crystal, space group, system, functional, result, observed
tetragonal WLiRbO₄, "I4̄, no. 82", uniaxial [001] strain of -1.2%, HSE, cell length a 5.807 Å; unit cell dimension c 7.930 Å; ρ 4.226 g/cm^3; average nearest-neighbour interatomic distance 1.968 Å; shortest Rb–X distance (X in the first shell) 2.992 Å; largest Rb–ligand distance in the first coordination shell 3.516 Å, -
rhombohedral NiBa₃O₄, "R3̄c, no. 167", +0.5% isotropic strain within the (0001) plane, GGA-PBEsol, cell length a 7.777 Å; unit cell dimension c 16.42 Å; ρ 6.195 g/cm^3; average nearest-neighbour interatomic distance 2.263 Å; shortest O–X distance (X in the first shell) 1.815 Å; largest O–ligand distance in the first coordination shell 2.711 Å, -
tetragonal Ag₂Sr₂SeTeF₂, "P4mm, no. 99", -, HSE, cell length a 4.263 Å; unit cell dimension c 9.521 Å; ρ 6.099 g/cm^3; average nearest-neighbour interatomic distance 2.662 Å, -
tetragonal GaAlAu₁₀Sr₂, "P4̄m2, no. 115", uniaxial [001] strain of -3%, r²SCAN, cell length a 7.281 Å; unit cell dimension c 5.167 Å; ρ 13.59 g/cm^3; average nearest-neighbour interatomic distance 2.790 Å; shortest Au–X distance (X in the first shell) 2.583 Å; largest Au–ligand distance in the first coordination shell 3.266 Å, -
monoclinic Ga₇As₆Sb, "Cm, no. 8", -, r²SCAN, cell length a 7.019 Å; lattice parameter b 28.39 Å; unit cell dimension c 4.054 Å, -
trigonal Mg₄SiGeO₈, "P3m1, no. 156", -, r²SCAN, cell length a 5.968 Å; unit cell dimension c 4.858 Å; ρ 3.611 g/cm^3; average nearest-neighbour interatomic distance 1.802 Å, -
tetragonal dicalcium magnesium disilicate, "P4̄2₁m, no. 113", -, revTPSS, cell length a 7.855 Å; unit cell dimension c 5.004 Å, "a = 7.843, c = 5.01 Å (melilite, 298 K, X-ray diffraction)"
schreibersite (triiron phosphide), -, -, HSEsol, cell length a 9.115 Å; unit cell dimension c 4.460 Å, "a = 9.107, c = 4.46 Å (tetragonal)"
triclinic C₁₁H₂₀N₂O₃, "P1, no. 1", -, rVV10, cell length a 5.895 Å; lattice parameter b 6.948 Å; unit cell dimension c 7.646 Å; ρ 1.288 g/cm^3; average nearest-neighbour interatomic distance 1.136 Å, "a = 6.006, b = 6.878, c = 7.972 Å (single crystal, 298 K, single-crystal X-ray diffraction, on the paper's own axes)"
rhombohedral Pd₃Mo, "R3̄m, no. 166", -, r²SCAN, cell length a 2.765 Å; unit cell dimension c 27.17 Å; ρ 11.50 g/cm^3; average nearest-neighbour interatomic distance 2.738 Å, -
tetragonal V₃S₂, "I4/mmm, no. 139", -, r2SCAN+D3(BJ), cell length a 3.074 Å; unit cell dimension c 15.10 Å; ρ 5.048 g/cm^3; average nearest-neighbour interatomic distance 2.392 Å, -
rhombohedral ZnCdSeTe, "R3m, no. 160", -0.8% isotropic strain within the (101̄0) plane, r²SCAN, cell length a 4.347 Å; unit cell dimension c 21.02 Å; ρ 5.609 g/cm^3; average nearest-neighbour interatomic distance 2.544 Å; shortest Se–X distance (X in the first shell) 2.441 Å; largest Se–ligand distance in the first coordination shell 2.655 Å, -